{"compound": "GaMgPd4Sc2", "space_group": "R-3m", "method": "DFT (r2SCAN)", "unscreened plasma energy of free electrons [eV]": 5.60, "lowest plasmon [eV]": 12.13, "plasmonic quality −ε1/ε2 at 633 nm": 0.51, "sunlight absorbed by an opaque piece [%]": 36, "daylight through a 10 nm film [%]": 50, "width of hyperbolic range [eV]": 0.00}
{"compound": "FeTe12V5", "space_group": "P21/m", "method": "r²SCAN+rVV10", "magnetic moment [μB per atom]": 0.51}
{"compound": "2H-MoS2", "space_group": "P63/mmc", "system": "at 2 gigapascals", "method": "r²SCAN+rVV10+SOC", "enthalpy relative to the octahedral (1T) structure [meV/atom]": -289.4}
{"compound": "Pd3Pt12V", "space_group": "P4/mmm", "method": "PET-OMat-S (machine-learned potential)", "bulk modulus [GPa]": 227}
{"compound": "W (110) on a B-type pentoxide-type Nb2O5 (111) substrate", "method": "r²SCAN+rVV10", "remark": "this method failed a lab check: a work of adhesion's change between two substrates", "work of separation [J/m²]": 2.03, "work of adhesion (at most twice the metal's surface energy) [J/m²]": 2.03, "contact angle [degrees]": 119}
{"compound": "Ba6Pd2As", "space_group": "C2/m", "method": "r²SCAN+rVV10", "elastic constant (C46) [GPa]": 4.3}
{"compound": "C6H7N3O3", "space_group": "P21/c", "system": "-0.8% biaxial strain in the (001) plane", "lab value": "unstrained C6H7N3O3 (P21/c): volume = 9.46 Å³/atom (173 K, diffraction)", "method": "r²SCAN+D3(BJ)", "volume [Å³ per atom]": 8.8}
{"compound": "C13H13ClFNO6", "space_group": "P21", "method": "r²SCAN+rVV10 shifted to the HSE06 gap", "refractive index at long wavelengths": 1.67, "electronic permittivity": 2.79, "refractive index at 589 nm": 1.70, "birefringence at long wavelengths": 0.195, "birefringence at 589 nm": 0.215, "Abbe number": 33}
{"compound": "AuBaMg", "space_group": "P-6m2", "method": "hybrid DFT (HSE06)", "remark": "without LO-TO splitting", "highest zone-center phonon [cm⁻¹]": 210}
{"compound": "Ag2HgS2SnTe2", "space_group": "C2", "method": "r²SCAN+rVV10", "mean phonon frequency [cm-1]": 127, "Debye temperature of the mean phonon frequency [K]": 243, "widest phonon gap [cm-1]": 56, "zero point energy [meV/atom]": 23.6, "isochoric specific heat at 298 K [J/(g K)]": 0.223}
{"compound": "AuCaSi", "space_group": "Pnma", "method": "DFT (r2SCAN)", "states at the Fermi level per eV per atom of its element (Ca 3d)": 0.33, "states at the Fermi level per eV per atom of its element (Au 5d)": 0.13, "states at the Fermi level per eV per atom of its element (Si 3p)": 0.58}
{"compound": "NdAgSn", "space_group": "P63mc", "method": "DFT (r2SCAN)", "plasma frequency [eV]": 1.61, "rms Fermi velocity [×10⁵ m/s]": 4.42, "resistivity times mean free path [×10⁻¹⁶ Ω m²]": 99.8, "lowest plasma frequency [eV]": 1.10, "highest plasma frequency [eV]": 1.82, "resistivity times mean free path along best axis [×10⁻¹⁶ Ω m²]": 83.5}
{"compound": "NaO6PuSr2", "space_group": "P21/c", "method": "r²SCAN+U", "energy above hull [meV/atom]": 0.0, "density [g/cm³]": 6.09}
{"compound": "BaN6", "space_group": "P21/m", "system": "electron transport", "method": "HSE06 + SOC", "Seebeck coefficient at 900 K (doping 1e+18 per cm³) [μV/K]": -675, "Seebeck coefficient at 900 K (doping 1e+19 per cm³) [μV/K]": -477, "Seebeck coefficient at 900 K (doping 1e+20 per cm³) [μV/K]": -281, "Seebeck coefficient at 900 K (doping 1e+21 per cm³) [μV/K]": -115}
{"compound": "C7H6FNS", "space_group": "P-1", "method": "r²SCAN+rVV10", "mean Bader basin volume (C) [Å³]": 10.0, "mean Bader basin volume (H) [Å³]": 5.0, "mean Bader basin volume (N) [Å³]": 16.1, "mean Bader basin volume (S) [Å³]": 29.5, "mean Bader basin volume (F) [Å³]": 16.2}
{"compound": "Cu2SiTe3", "space_group": "Cc", "system": "vacant Cu site, crystallographic site 4a located at 0.01, 0.25, 0.5", "method": "hybrid DFT (HSE06)", "transition level above valence band (0/-1) [eV]": 0.03, "transition level below conduction band (0/-1) [eV]": 0.84}
{"compound": "F7Sr2Ti", "space_group": "P21/c", "method": "r²SCAN+U", "distance to the next valence band of its spin [eV]": 0.00}
{"compound": "amorphous Al73Hf20Y7 oxide", "method": "r²SCAN+rVV10", "remark": "a learned potential made the glass; this method failed its lab check; its conductivities tend to be low", "Allen-Feldman thermal conductivity at 300 K [W/(m K)]": 1.06, "thermal diffusivity at 300 K [mm²/s]": 0.429}
{"compound": "CrSb2Se4", "space_group": "C2/m", "method": "r²SCAN+rVV10", "states at Fermi level with spin-orbit coupling [per eV per atom]": 0.20}
{"compound": "CuS2O7", "space_group": "P-1", "method": "r²SCAN+U", "energy above hull [meV/atom]": 0.0, "density [g/cm³]": 2.92}
{"compound": "hexagonal V2AlC (0001) on tetragonal SnO2 (101)", "method": "r²SCAN+rVV10", "remark": "this method failed a lab check: work of separation", "work of separation [J/m²]": 4.66}
{"compound": "C4K3N4O2Re", "space_group": "P-1", "method": "hybrid DFT (HSE06)", "electronic permittivity": 2.44, "refractive index": 1.56, "birefringence": 0.095, "reflectance below the gap": 0.048, "electronic polarisability [Å³ per formula unit]": 20.7}
{"compound": "Ba2CrO6Zr", "space_group": "I4/mmm", "method": "r²SCAN+U shifted to the HSE06 gap", "direct absorption at 589 nm [per μm]": 0.043, "efficiency of an ideal solar cell 0.5 μm thick by direct absorption [%]": 10.6}
{"compound": "RuB2/ZnO (000-1) Schottky contact", "method": "DFT (r2SCAN)", "interface energy [J/m²]": 0.83}